Computed values

r²SCAN predicts that tetragonal RuFeZr2 (P4/mmm) has a minimum zirconium–iron bond distance d_min of 2.80 Å and a minimum zirconium–ruthenium bond distance d_min of 2.80 Å. r2SCAN+rVV10 predicts that a film of fluorite-type NiSi2(110) on tetragonal MnIr(112) has an interfacial work of separation of 3.73 J/m^2, a minimum atom–atom distance between film and substrate of 2.43 Å and a contact potential V_c of 0.38 eV. r2SCAN+rVV10 gives orthorhombic CH3Br (Cmc21) an energy above the ground-state hull of 44 meV atom⁻¹, a cohesive energy E_c of 3.43 eV per atom and a density ρ of 2.49 g/cm³. r2SCAN with HSE06 band edges predicts that the point defect Mg_Li in triclinic NbLi4KO5 (P-1) (2i site at (0.16, -0.0, 0.38), under the growth conditions most favorable for the defect) (remark: further charges may be stable) has a formation energy in the +1 charge state with the Fermi level at the valence band maximum of -2.90 eV and a formation energy in the 0 charge state with the Fermi level at the valence band maximum of 1.76 eV. GGA-PBEsol predicts that trigonal Fe2BiF9 (P321) (remark: not the ground state) has an orientationally averaged effective hole mass (harmonic average) of 1.161 m₀ and a maximum local spin moment of 4.176 Bohr magnetons. r2SCAN with spin–orbit coupling predicts that tetragonal Cr2BiAgO8 (I-4) (remark: The undoped crystal's own electrons and holes change the coefficient by 10 μV/K or more up to 10¹⁹ per cm³ at 900 K, and the second set's often at heavier doping and lower temperature too. Those values hang on the gap, and on giving electrons and holes the same relaxation time. r2SCAN usually makes a gap too narrow. HSE06 gives these bands a gap of 2.28 eV; The holes are so heavy that they may hop rather than move in bands, which the calculation assumes) has an undoped Seebeck coefficient α at 900 K (scattering rate ∝ DOS) of -716 μV K⁻¹. r²SCAN gives cubic W4NbZr (F-43m) an average volume per atom of 17.9 Å3/atom. r2SCAN+rVV10 gives hexagonal AgBaP (P63/mmc) (T/K = 300) an a-axis lattice thermal conductivity of 4.3 W m-1 K-1, a lattice thermal conductivity along the b axis of 4.3 W m-1 K-1 and a κ_L,c of 4.4 W m-1 K-1. r²SCAN predicts that triclinic Ga27As25N2 (P1) has an effective mass of electrons at an angle of 15° to [1−1−1] of 0.064 m₀ and an electron mass transverse to that direction of 0.060 m₀. r2SCAN+rVV10 gives the tetragonal AgGaSe2(101)/tetragonal AgAlSe2(101) interface (remark: not checked against measurements) a valence-band offset (AgGaSe2 minus AgAlSe2) of 0.25 eV and a conduction-band offset (AgGaSe2 minus AgAlSe2) of -0.70 eV. r²SCAN predicts that monoclinic IrReMo2 (P21/m) (non-spin-polarized) has an E_form of -0.04 eV per atom. r²SCAN predicts that tetragonal ZnScY (I4mm) has an electron count per formula unit in the interstitial region of 0.03. r²SCAN predicts that orthorhombic NbSrO3 has a ħω_ph at 50% of cumulative ρ(77 K) of 14 meV. PBEsol on HSE06 bands with spin–orbit coupling gives cubic BP (-1% strain applied along the [110] axis) a direction-averaged μ_e at 300 K of 1665 cm² V⁻¹ s⁻¹, a longitudinal electron mobility (parallel to stress, 300 K) of 1343 cm² V⁻¹ s⁻¹, an electron mobility μ_e at 300 K averaged over directions normal to the stress axis of 1826 cm² V⁻¹ s⁻¹, a μ_p at 300 K (isotropic average) of 2571 cm² V⁻¹ s⁻¹, a μ_p (∥ stress, 300 K) of 4414 cm² V⁻¹ s⁻¹ and an average hole mobility perpendicular to the stress at 300 K of 1650 cm² V⁻¹ s⁻¹. As measured, BP (F-43m) has a hole mobility of 500 cm²/(V s) (1e+18 carriers per cm³, 295 K). As measured, unstrained BP (F-43m) has an electron mobility of 40 cm²/(V s) (300 K). r²SCAN predicts that rhombohedral Cu12Ni5Sr2 (R-3m) has a principal component of the electric field gradient at the strontium site of 1.16 ×10²¹ V/m², an asymmetry parameter η of the Sr EFG tensor of 0.00, an absolute value of the nuclear quadrupole coupling constant of strontium of 8.58 MHz and a highest Sr NQR frequency of 1.43 MHz. r²SCAN gives cubic GaFeV6 (Pm-3) a 3d-projected local density of states at the Fermi level per eV per vanadium atom of 0.71, a 3d-projected local density of states at the Fermi level per eV per iron atom of 0.43, a 4s-projected local density of states at the Fermi level per eV per gallium atom of 0.015 and a 4p-projected local density of states at the Fermi level per eV per gallium atom of 0.096. r²SCAN gives rhombohedral RuSc3K4O8 (R-3m) an average volume per atom of 13.4 Å3/atom. r²SCAN predicts that cubic PtMoZr2 (Fm-3m) has a lowest zone-centre optic mode frequency (negative when imaginary) of 145.4 1/cm. GGA-PBEsol gives orthorhombic GaSe (Pnnm) an average volume per atom of 25.7 Å3/atom. When GaSe (P63/mmc) is measured, the volume is 24.24 Å³/atom (diffraction). HISS gives the (10-11) surface of BaFe2H6 (P6/mmm) (6.2 Å film) a calculated band gap of 0.00 eV. r2SCAN with spin–orbit coupling predicts that p-type conduction in orthorhombic BiLuO3 (Pnma) has a highest power factor normalised by the relaxation time at 300 K with a Seebeck coefficient of magnitude no less than 100 microvolts per K of 6.0 ×10¹⁰ W/(m K² s). r²SCAN predicts that hexagonal Sn2Rh3Y (P6mm) has a 4d-projected local density of states at the Fermi level per eV per yttrium atom of 0.15, a 4d-projected local density of states at the Fermi level per eV per rhodium atom of 0.26, a 5s-projected local density of states at the Fermi level per eV per tin atom of 0.017 and a 5p-projected local density of states at the Fermi level per eV per tin atom of 0.17. r2SCAN+rVV10 predicts that monoclinic AgYTe2 (P21/c) has a principal component of the electric field gradient at the silver site of -4.70 ×10²¹ V/m², an asymmetry parameter η of the Ag EFG tensor of 0.32, a principal component of the electric field gradient at the yttrium site of 3.81 ×10²¹ V/m² and an asymmetry parameter η of the Y EFG tensor of 0.47. r2SCAN+rVV10 predicts that rocksalt CsI (remark: without LO-TO splitting) has a top zone-centre optical mode of 69 1/cm. Experiment gives CsI (Pm-3m) a highest zone-centre phonon of 63.71 cm⁻¹ (measured phonon dispersion). r²SCAN gives orthorhombic Zn3Mg (Pmmn) a g(E_F) of 0.24 per eV per atom. r²SCAN gives Ba2NbO(PO4)2F (P21) (remark: without LO-TO splitting) a top zone-centre optical mode of 1147 1/cm. r²SCAN gives orthorhombic IrRu5V2 (Amm2) a (ρλ)_max (worst transport axis) of 10.3 ×10⁻¹⁶ Ω m² and a current spin polarization of 20 %. r²SCAN gives tetragonal GaAu2BaGe (P4/nmm) a (ρλ)_max (worst transport axis) of 25.8 ×10⁻¹⁶ Ω m². r²SCAN gives monoclinic Ti3La4O12 (P21/c) a net spin moment of 0.00 μ_B/atom. r2SCAN+rVV10 predicts that trigonal NiTeSe (P3m1) (remark: metallic, and in good metals electrons carry most of the heat) has a Wiedemann–Franz estimate of the electron thermal conductivity in r2SCAN at 300 K of 31 W m-1 K-1, a ratio of bulk modulus to shear modulus of 2.20, a P-wave velocity V_P of 3.66 km/s, a transverse speed of sound of 1.95 km/s, an average elastic wave velocity v_m of 2.18 km/s, a Debye temperature T_D of 238 K and a lower limit of lattice thermal conductivity of 0.57 W m-1 K-1. r²SCAN predicts that hexagonal Rh6CrV (P-6m2) has a principal component of the electric field gradient at the vanadium site of -0.96 ×10²¹ V/m², an asymmetry parameter η of the V EFG tensor of 0.00, an absolute value of the nuclear quadrupole coupling constant of vanadium of 1.20 MHz, a highest V NQR frequency of 0.258 MHz, a principal component of the electric field gradient at the chromium site of -0.20 ×10²¹ V/m² and an asymmetry parameter η of the Cr EFG tensor of 0.00. r2SCAN+rVV10 gives tetragonal Bi4Hf5 (I4/m) a magnetization of 0.097 T and a P(E_F) of -16 %.